Calculated properties

| Compound | Symmetry | experiment | Theory | Result |
|---|---|---|---|---|
| Ag2F3 | C2/c, No. 15 | - | DFT (r2SCAN) | AFM–PM transition temperature TN 139 K; MFA critical temperature Tc 241 K; Weiss temperature θW -192 K; width of the magnon spectrum 140 meV; highest magnon speed 62 km s⁻¹; slowest magnon speed 27 km s⁻¹ |
| Y3LaS6 | P21/m, No. 11 | - | DFT (r2SCAN) | dNN(Y–S) 2.66 angstrom; dNN(La–S) 2.94 angstrom |
| Ni3Co2Ru2 | Cmmm, No. 65 | - | BEEF-vdW | computed energy band gap 0.00 eV |
| half-Heusler MnNiSb | F-43m | volume 17.23 Å³/atom (diffraction) | DFT (r2SCAN) | mean atomic volume 17.1 Å^3/atom |